Computed values

formula; space group; case; method; computed widest gap in the density of states around EF [eV]; computed energy separation between the highest filled and lowest empty states [eV]; observed
RbYS2; No. 166; -; HSE06 hybrid DFT; 3.425; 3.425; RbYS2 (R-3m): band gap = 4.04 eV (doped, band edge in photoluminescence excitation)
Ba3Si4; No. 136; -; HSE06 hybrid DFT; 0.400; 0.400; -
GeSi5N8; No. 6; -; DFT-LDA; 4.000; 4.000; -
Hf2GeSiO8; I-4; N substituting for O (next to 1 Ge), 12.5% N; r2SCAN meta-GGA; 2.524; 1.934; -
K3BiO3; No. 198; As-on-Bi substitution, 1/4 substitution; mBJ; 4.159; 4.159; -
Li4GeO4; Cmcm; -; r2SCAN meta-GGA; 4.964; 4.964; -
W3MoS6Se2; Cm; neutral S vacancy (site 5 of 6), 36-atom cell; rev-vdW-DF2; 0.460; 0.460; -
otavite (cadmium carbonate); -; -; PBE+D3(BJ); 2.882; 2.882; -